CaPo (#216) was studied in r2SCAN, where its volume per atom equals 47.6 A^3/atom.

Measurements on unstrained ZnKAs (P63/mmc) find a volume of 26.43 Å³/atom (diffraction). Within PBEsol, ZnKAs (#194) (uniaxial strain ∥ [0001]: +1.5%) is found to have a volume per atom of 26.2 A^3/atom.

B$_{3}$AlP$_{4}$ (#156) was studied in PET-OMAD-S (machine-learned potential), where its volume per atom equals 13.4 A^3/atom.

Experimentally, TiO2 (P42/mnm) has a volume of 10.40 Å³/atom (diffraction). Within HSE06, TiO$_{2}$ (#5) is found to have a volume per atom of 19.2 A^3/atom.

Within PBE, MgSr$_{2}$TeO$_{6}$ (#14) is found to have a volume per atom of 12.9 A^3/atom.

TcNb$_{3}$B$_{2}$As$_{2}$ (#156) was studied in r2SCAN, where its volume per atom equals 14.5 A^3/atom.

Cd$_{3}$Ba$_{4}$Li$_{2}$As$_{6}$ (#63) was studied in r2SCAN+rVV10, where its volume per atom equals 26.7 A^3/atom.

In the lab, CsScCl3 (P63/mmc) shows a volume of 28.28 Å³/atom (diffraction). CsScCl3 (P63/mmc) was studied in r2SCAN+rVV10, where its volume per atom equals 27.8 A^3/atom.